PET-MAD-S 1.6 (machine-learned potential) run on Cs2NaCdF6 (Fm-3m), under biaxial strain of +1.2% in the (001) plane finished: volume per atom = 18 A^3/atom
r2SCAN run on Ac2ScInS6 (P21/c) finished: volume per atom = 24 A^3/atom
r2SCAN run on Nb2GaC MAX phase (P63/mmc) finished: volume per atom = 14 A^3/atom
r2SCAN run on alpha-Cu7PSe6 finished: volume per atom = 18 A^3/atom; vs lab value: volume 18.37 Å³/atom (diffraction)
PBEsol run on Ti3Ru (Immm), -1% biaxial strain in the (001) plane finished: volume per atom = 15 A^3/atom
r²SCAN+rVV10 run on ordered Hg0.25Cd0.75 (P6_3/mmc) finished: volume per atom = 22 A^3/atom
r²SCAN+rVV10 run on C2H4BrN3 (P21/c) finished: volume per atom = 12 A^3/atom; vs lab value: volume 12.22 Å³/atom (291 K, diffraction)
r2SCAN run on SrB2S4 (P2_1/c) finished: volume per atom = 19 A^3/atom; vs lab value: volume 18.67 Å³/atom (diffraction)
r2SCAN run on Lu2BC2 (I4/mmm) finished: volume per atom = 13 A^3/atom
Buckingham (force field) run on fluorite TiO2 (Fm-3m) finished: volume per atom = 9 A^3/atom; vs lab value: TiO2 (P42/mnm): volume 10.38 Å³/atom (diffraction)
r²SCAN+rVV10 run on CaIn2Bi5 (I4/mmm) finished: volume per atom = 29 A^3/atom
r2SCAN run on RbSbS3 (P21) finished: volume per atom = 31 A^3/atom
r2SCAN run on Y6Al2N (Fm-3m) finished: volume per atom = 25 A^3/atom
PBEsol run on BeOsSi (I4mm) finished: volume per atom = 11 A^3/atom
rev-vdW-DF2 run on TaGeAs (P3212) finished: volume per atom = 17 A^3/atom
PBEsol run on YAl2GaN4 (Pmm2) finished: volume per atom = 12 A^3/atom
r²SCAN+U+rVV10 run on Tl2AgMnCl6 (I4/m) finished: volume per atom = 25 A^3/atom
EAM (force field) run on Ti3Cu2 (I4/mmm), at p = 4 GPa finished: volume per atom = 15 A^3/atom
r²SCAN+rVV10 run on K2Mg3SiAs4 (C222) finished: volume per atom = 25 A^3/atom
r2SCAN run on ZrV2B6 (P6/mmm) finished: volume per atom = 9 A^3/atom
r2SCAN run on ScCr2B4 (Immm) finished: volume per atom = 9 A^3/atom
TM run on LaAu2Li2 (I4/mmm), under biaxial strain of +1.6% in the (001) plane finished: volume per atom = 21 A^3/atom
r²SCAN+rVV10 run on CsBe2GaCl6 (C2/c) finished: volume per atom = 30 A^3/atom
PBEsol run on lithium tin trichloride (Pm) finished: volume per atom = 27 A^3/atom
PBEsol run on TiNbNi2Zn2 (P-3m1), under biaxial strain of +0.75% in the (0001) plane finished: volume per atom = 13 A^3/atom
PBEsol run on CaY2Au2AgIn3 (Ima2) finished: volume per atom = 22 A^3/atom
r2SCAN run on Ca2Cd3Cu2 (C2/m) finished: volume per atom = 22 A^3/atom
r2SCAN run on MnTcN (P6_3mc) finished: volume per atom = 11 A^3/atom
r2SCAN run on KBaSb (F-43m) finished: volume per atom = 47 A^3/atom
PBEsol run on L21 TaCo2Al finished: volume per atom = 13 A^3/atom
PBEsol run on Nb4W5 (I4/mmm) finished: volume per atom = 16 A^3/atom
PET-OMAD-S (machine-learned potential) run on MgHg2STe2 (Cm), at p = 0.5 GPa finished: volume per atom = 30 A^3/atom